Computed values

orthorhombic TaSi (tantalum silicide) (Cmcm, #63) was studied in DFT (r2SCAN), where its volume equals 15 Å³ per atom. Within r2SCAN+rVV10, rhombohedral RbNaHg2I6 (rubidium sodium mercury iodide) (R3, #146) is found to have a nearest neighbours (Hg–I) of 2.73 Å, a nearest neighbours (Na–I) of 3.18 Å and a nearest neighbours (Rb–I) of 3.53 Å. The 119Sn Mössbauer spectrum of Mg14ZrSn (Amm2) was studied in DFT (r2SCAN), where its isomer shift against CaSnO3 or SnO2 (Sn) equals 2.04 mm/s, its quadrupole splitting (Sn) equals 1.51 mm/s, its field gradient Vzz (Sn) equals -17.9 ×10²¹ V/m² and its field gradient's asymmetry (Sn) equals 0.34. Within DFT (r2SCAN), monoclinic intermetallic Ag5Zn2Ga5 (C2/m, #12) is found to have an electrons per atom (filled shells, Ga 4p) of 2.4 and a band centre from the Fermi level (filled shells, Ga 4p) of -3.55 eV. Within r2SCAN+rVV10, orthorhombic PdSe2 (palladium diselenide) (Cmce, #64) is found to have a permittivity at 633 nm (ε1) of -2.6 and a permittivity at 633 nm (ε2) of 27. orthorhombic intermetallic MgPdZn2 (Pmmn, #59) was studied in DFT (r2SCAN), where its plasma frequency equals 6.92 eV, its rms Fermi velocity equals 9.51 ×10⁵ m/s, its resistivity times mean free path equals 10.4 ×10⁻¹⁶ Ω m², its lowest plasma frequency equals 5.88 eV, its highest plasma frequency equals 8.13 eV and its resistivity times mean free path along best axis equals 8.13 ×10⁻¹⁶ Ω m². Within r2SCAN and r2SCAN+rVV10, InS (P-6m2) is found to have a static dielectric constant of 9. TaMoCo6 (P-6m2) was studied in r2SCAN with spin–orbit coupling, where its magnetic anisotropy constant equals 1.48 MJ/m³ and its magnetic anisotropy energy equals 0.14 meV per magnetic atom. Within DFT (r2SCAN), triclinic In2ZnS2Te2 (P1, #1) is found to have a mean electron effective mass of 0.16 electron masses. rhombohedral germanium telluride (+5.4% shear, axes [11-20] and [1-100]) was studied in DFT (r2SCAN) (remark: without LO-TO splitting), where its highest zone-center phonon frequency equals 160 cm⁻¹. Experiment gives unstrained GeTe (R3m) a highest zone-centre phonon of 123 cm⁻¹ (Raman). Within DFT (r2SCAN), orthorhombic Sc2Rh5Ge (scandium rhodium germanide) (Pbam, #55) is found to have a colour CIELAB (L*) of 78, a colour CIELAB (a*) of -1, a colour CIELAB (b*) of -2 and a colour CIELAB (C*) of 2. Within r2SCAN with spin–orbit coupling, holes in Na2AuSb (Cmcm) (remark: The undoped crystal's own electrons and holes change the coefficient by 10 μV/K or more up to 10¹⁹ per cm³ at 600 K and up to 10¹⁹ at 900 K, and the second set's often at heavier doping and lower temperature too. Those values, of which some even have their sign reversed, hang on the gap, and on giving electrons and holes the same relaxation time. r2SCAN usually makes a gap too narrow. HSE06 gives these bands a gap of 0.53 eV) is found to have a Seebeck coefficient at 300 K (doping 1e+18 per cm³) of 537 μV/K, a Seebeck coefficient at 300 K (doping 1e+19 per cm³) of 340 μV/K, a Seebeck coefficient at 300 K (doping 1e+20 per cm³) of 155 μV/K and a Seebeck coefficient at 300 K (doping 1e+21 per cm³) of 28 μV/K. Within DFT (r2SCAN), rhombohedral GaScCO (R-3m, #166) is found to have a volume of 12 Å³ per atom. Within PET-OMat-S (machine-learned potential), ScPdSn (P-62m) (+2% uniaxial strain along [0001]) is found to have an energy relative to the unstrained cell of 1.884 meV/atom and a uniaxial stress, positive in tension of 1.445 GPa. RuZn7 (Fm-3m) was studied in PET-OMat-S (machine-learned potential) (remark: without LO-TO splitting), where its highest zone-center phonon frequency equals 219 cm⁻¹. monoclinic LaLuNb2O8 (lanthanum lutetium niobium oxide) (Cm, #8) ((001) biaxial strain, ε∥ = +2%, ε⊥ = 0) was studied in DFT (PBEsol), where its lowest optical phonon at the zone centre (negative if imaginary) equals -85.26 cm⁻¹, its mean electronic relative permittivity equals 5.307 and its long-wavelength refractive index (mean over directions) equals 2.304. CaCl2-type platinum dioxide (-4.5% axial strain in the [001] direction) was studied in hybrid DFT (HSE06), where its calculated smallest direct gap equals 2.206 eV, its energy relative to the unstrained cell equals 30.25 meV/atom and its uniaxial stress, positive in tension equals -19.25 GPa. Within DFT (r2SCAN), hexagonal intermetallic GdZnAl (P63/mmc, #194) is found to have a mean Bader charge (Gd) of 1.36 e, a mean Bader charge (Zn) of -1.30 e and a mean Bader charge (Al) of -0.05 e. tetragonal Cs2ZnSnTe4 (cesium zinc tin telluride) (I-42m, #121) was studied in PET-MAD-S 1.6 (machine-learned potential) (remark: without LO-TO splitting), where its highest zone-center phonon frequency equals 197 cm⁻¹. Within DFT (r2SCAN), monoclinic intermetallic Ca8Cu2In (C2/m, #12) is found to have a calculated band gap of 0.0 eV. ScBi2 (I4/mmm) was studied in r2SCAN+rVV10, where its mean Bader charge (Sc) equals 1.47 e and its mean Bader charge (Bi) equals -0.73 e. Within DFT (r2SCAN), orthorhombic ordered Hg0.25Zn0.75O (Pmn21, #31) is found to have a density of 7.33 g/cm³, an energy above competing phases of 54 meV/atom and a cohesive energy of 3.30 eV/atom. tetragonal CaMg2H6 (calcium magnesium hydride) (P4/mmm, #123) ((110) plane strained biaxially by +2.4%) was studied in DFT (r2SCAN), where its static dielectric constant equals 14. Within r2SCAN with HSE06 band edges, Dy on Zn's site in ZnP2S6 (C2/c) (in the growth that favours it most) is found to have a formation energy with Fermi level in mid gap of 1.78 eV. Within PET-OMAD-S (machine-learned potential), CuBC4N4 (P-43m) is found to have a volume of 15 Å³ per atom. The Bi_Sr–Sr_Bi double antisite in monoclinic SrBiCuSe3 (strontium bismuth copper selenide) (P21/m, #11) (charge: 0) was studied in r2SCAN+rVV10, where its energy to exchange two nearby atoms equals 0.56 eV. monoclinic MnICl (P21/m, #11) was studied in r2SCAN+U+rVV10, where its electron mass (along b) equals 0.62 m_e. Within hybrid DFT (HSE06), monoclinic AsO2 (arsenic dioxide) (P21/m, #11) is found to have a calculated least direct gap of 5.12 eV and a calculated band gap with spin-orbit coupling of 4.94 eV. rhombohedral intermetallic Ni3Ir2 (10-11) (R-3m, #166) (Ni-terminated, with Ni and Ir beneath) was studied in DFT (r2SCAN), where its work function equals 4.9 eV. Within r2SCAN+rVV10 with HSE06 band edges, a film of tetragonal bismuth oxyfluoride (001) on monoclinic HZO(001) [ferroelectric hafnia (100)] is found to have a valence offset (film less substrate) of -0.28 eV. Within DFT (r2SCAN), monoclinic SiPN3 (Cc, #9) is found to have a calculated least direct gap of 4.97 eV. Within HSE06+BSE, trigonal LiTlZrF6 (lithium thallium zirconium fluoride) (P312, #149) is found to have a binding energy of the lowest direct exciton of 2.027 eV, an energy of the lowest bright exciton of 5.022 eV and a refractive index at 589 nm with excitons of 1.697.